formula & symmetry & case & method & remark & top zone-centre optical mode [cm⁻¹] & observed \\
\hline
La4NiGa3 & No. 25 & - & HSE06 hybrid DFT & without LO-TO splitting & 185 & - \\
strontium lutetium oxide (SrLu2O4) & No. 63 & - & r2SCAN meta-GGA & without LO-TO splitting & 621 & - \\
spinel zinc ferrite & - & - & PET-OMat, harmonic, on a structure that the potential relaxed and DFT didn't & without LO-TO splitting & 633 & highest zone-centre phonon = 647 cm⁻¹ (spinel, 300 K, Raman spectroscopy) \\
SrZn2GaSi & I4mm & +0.8% uniaxial strain along [100] & r2SCAN meta-GGA & without LO-TO splitting & 313 & - \\
Li3LaAs2 & No. 164 & - & r2SCAN meta-GGA & without LO-TO splitting & 410 & - \\
NbMo2C2N & No. 38 & - & DFT (PBEsol) & without LO-TO splitting & 633 & - \\
Hf2TiSe3Te3 & No. 156 & uniaxial strain ∥ [11-20]: +3% & rVV10 & without LO-TO splitting & 239 & - \\
Sr3VPO8 & No. 160 & at 5 GPa & HSE06 hybrid DFT & without LO-TO splitting & 1072 & - \\